Calculated properties

crystal, theory, melting temperature from a DFT-corrected interatomic potential [K], latent heat of melting from a potential corrected by density functional theory [kJ/mol], relative volume change upon melting from a DFT-corrected interatomic potential [%], observed
cubic Laves phase Al2Ho, "PET-OMat corrected by PBEsol, by thermodynamic integration", 1822, 91.2, 10.5, melting point = 1803 K